Calculated properties

crystal; symmetry; system; measured; method; remark; result
Zr3Pt on top of amorphous HfO2; -; -; -; r²SCAN with HSE06 band edges; "a learned potential made the glass; doubtful"; hole Schottky barrier 4.39 eV
NiTe2 (0001)/BaMg2P2 (0001) interface; -; -; -; r²SCAN+rVV10; -; "shortest film–substrate distance 2.74 Å; dipole potential step across the interface 0.98 eV"
Y3AgAl3; C2/m; -; -; r2SCAN; -; "Y 4d orbital occupancy per atom 2.0; centroid of the occupied Y 4d PDOS (EF = 0) -1.47 eV; Ag 4d orbital occupancy per atom 9.7; centroid of the occupied Ag 4d PDOS (EF = 0) -5.35 eV; Al 3p orbital occupancy per atom 2.5; centroid of the occupied Al 3p PDOS (EF = 0) -1.81 eV"
Rb3Nb(O2)4 (rubidium tetraperoxoniobate); I-42m; -; -; HSE06; -; calculated minimum vertical gap between the valence and conduction bands 4.81 eV
Ba4TiN4; P-1; S on N's site, site 2i at 0.08 0.64 0.14; -; DD-RSH-CAM; -; "E(1+/0) - E_VBM 1.40 eV; E_CBM - E(1+/0) 0.51 eV"
ordered Sr0.75Ca0.25FeO3; Amm2; -; -; r²SCAN+U; -; mass per unit volume 5.30 g/cm^3
ordered Sr0.5Ca0.5Mg2InO; P4/mmm; 1/1 superlattice; -; WC; -; calculated electronic band gap 0.0 eV
alpha-quartz silica; P3_221; -; highest zone-centre phonon 1157 cm⁻¹ (1.5 K, infrared reflectivity fit); r2SCAN; without LO-TO splitting; ω_max(Γ) 1163 cm^-1
Cd3Te2S; P3m1; point defect In_{Cd}; -; the study of a defect (r²SCAN+rVV10, against HSE06's band edges); -; E_form (mid-gap Fermi level, growth conditions favoring the defect) -0.28 eV
CuIn0.25Ga0.75Se2; I-42d; random solid solution; -; r2SCAN; -; average volume per atom 22 Å3/atom
BaBi6O4(PO4)4; P-1; -; -; r2SCAN; -; "band gap pressure coefficient 64.5 meV/GPa; calculated ∂Eg/∂(ln V) -4.03 eV; modulus of hydrostatic compression 62.6 GPa"
crystalline Nb3Os on top of amorphous Al2O3; -; -; -; r²SCAN with HSE06 band edges; "a learned potential made the glass; doubtful"; hole Schottky barrier 4.49 eV
amorphous Ge28Sn8Te64; -; -; -; r²SCAN+rVV10; a learned potential made the glass; "mass density ρm 5.571 g/cm^3; Young's modulus (Y) 23.667 GPa; average CN 2.780; average bond length d_avg 2.754 Å; formation energy per atom (E_form) 0.022 eV per atom"
C6N4 (tetracyanoethylene); P2_1/c; under an applied pressure of 2 GPa; -; PET-OMat-S+D3(BJ) (machine-learned potential); -; average volume per atom 13 Å3/atom
ZnPt2O6; P-31m; -; -; r2SCAN; -; electronic density of states at the Fermi level N(EF) 0.32 per eV per atom
ZrNbAl6; P4/mmm; -; -; r2SCAN; metallic, and in good metals electrons carry most of the heat; "ratio of bulk modulus to shear modulus 1.16; compressional wave velocity 7.78 km/s; S-wave velocity VS 4.93 km/s; average acoustic velocity 5.42 km/s; Debye temperature θD 632 K; minimum lattice thermal conductivity 1.5 W m-1 K-1"
Ca3RuO6; P2_1/c; (11-3)-oriented surface; -; r2SCAN; -; WF 5.3 eV
InGa5N5As; Cm; point defect Zn_{Ga} (site 2 of 5), 1/15 substitution; -; PBEsol; -; DOS near EF (about ±0.4 eV) 0.032 states/eV per atom
Cs2PbSb2; Ibam; -; -; r2SCAN; -; ΔHf -0.4 eV per atom
ordered Cd0.375Zn0.625O; P3m1; point defect Ni_{Zn} (site 5 of 5), 1/15 substitution; -; HSE06; doubtful: the moment doesn't fit the electron count, so bands are partly filled on this k-mesh; "calculated largest Eg near the Fermi energy 0.946 eV; calculated energy of the lowest unoccupied state relative to the highest occupied state 0.000 eV; net spin magnetisation per cell 2.5 μB; maximum local spin moment 1.800 μB"
ZrS2 (zirconium disulfide); C2/m; -; ZrS2 (phase not stated): band gap 1.7 eV (bulk); PBEsol; -; calculated electronic band gap 0.8 eV
C4H4FN3O; P2_1/c; under an applied pressure of 4 GPa; -; r²SCAN+D3(BJ); -; calculated direct band gap 3.383 eV
FePd6Cu5; Cmmm; -; -; r2SCAN; -; "stiffness matrix element C44 105 GPa; stiffness matrix element C55 103 GPa; stiffness matrix element C66 17.9 GPa"
Sr2CoPdAs4; Amm2; -; -; r2SCAN; -; ρλ along the worst axis 100 ×10⁻¹⁶ Ω m²